First-principles data

Ba2MgAs2 [Cmc21, no. 36], H_i defect by DD-RSH-CAM => ε(+/−) − Ev 0.89 eV, Ec − ε(+/−) 0.71 eV
SrPd4Bi2 [P42/mnm, no. 136] by r²SCAN => partial DOS of Sr 4d states at EF per eV and Sr atom 0.29, partial DOS of Pd 4d states at EF per eV and Pd atom 0.32, partial DOS of Bi 6s states at EF per eV and Bi atom 0.017, partial DOS of Bi 6p states at EF per eV and Bi atom 0.54
Fm-3m Co2FeAl(110) on Fd-3m La2Hf2O7(110) by r2SCAN+rVV10 (remark: this method failed a lab check: work of separation) => work of interfacial separation 0.90 J/m^2
P63mc AlN(10-10) on Pn-3m Ag2O(100) by r2SCAN+rVV10 => smallest cross-interface atomic separation 1.80 angstrom, interface dipole (ID) 1.07 eV
beta-RuP4, r2SCAN-optimized structure by PBE0 => calculated smallest direct gap 2.80 eV; vs experiment: band gap 0.64 eV (h, triclinic, powder, 400 to 550 K, thermal gap, twice the resistivity activation energy, resistivity vs temperature)
wurtzite MgO [P63mc] by rigid-ion Morse (force field) => G_Hill 28.03 GPa, E_VRH 77.79 GPa, C11 171.6 GPa, C12 116.5 GPa, C13 103.4 GPa, C33 109.0 GPa; vs experiment: MgO (Fm-3m): Young's modulus 332 GPa (polycrystal); MgO (rock salt, Fm-3m): shear modulus 130.3 GPa (single crystal, 300 K, Brillouin light scattering with XRD)
ErMn2Si2 [I4/mmm, no. 139] by r²SCAN => average volume per atom 15.5 Å^3/atom
Al3Te5 [P21/c, no. 14], (3 0 1) face by r²SCAN => surface energy σ 0.30 J/m^2
KS2 [I-42d, no. 122] by r2SCAN+rVV10 => in-plane (ab) hole effective mass 20 m₀, hole mass parallel to the c-axis 3.3 m₀
BaSrPb [Pnma] by r²SCAN => average volume per atom 42.4 Å^3/atom
Cu2ZnSiSe4 [Pmn21, no. 31], Mg_Cu defect by r2SCAN with HSE06 band edges => ε(+/0) − Ev 1.66 eV, Ec − ε(+/0) 0.02 eV
CuAlP2S6 [R3, no. 146], T/K = 600 by r2SCAN+rVV10 => lattice thermal conductivity along the a axis 3.2 W/mK, phonon thermal conductivity along b 3.2 W/mK, lattice thermal conductivity along [001] 0.54 W/mK
Sc4GeSeS2 [P2/m, no. 10] by r²SCAN => principal EFG component Vzz at the Ge site 0.82 ×10²¹ V/m², EFG asymmetry parameter η at the Ge site 0.33, size of the Ge NMR quadrupolar coupling CQ 3.90 MHz, highest pure quadrupole resonance frequency of germanium 0.644 MHz, principal EFG component Vzz at the Se site 2.01 ×10²¹ V/m², EFG asymmetry parameter η at the Se site 0.48
Nb3Fe5Co3Al [P3m1] by r²SCAN => average Nb Bader charge 0.91 e, average Fe Bader charge -0.39 e, average Co Bader charge -0.61 e, average Al Bader charge 1.04 e
SnSeTe [Pnma, no. 62] by MS-B86bl => DOS within ~0.4 eV of EF 0.255 states/eV per atom
CsTlHgBr4 [P21/m, no. 11] by r2SCAN+rVV10 => formation energy from the elements -1.10 eV per atom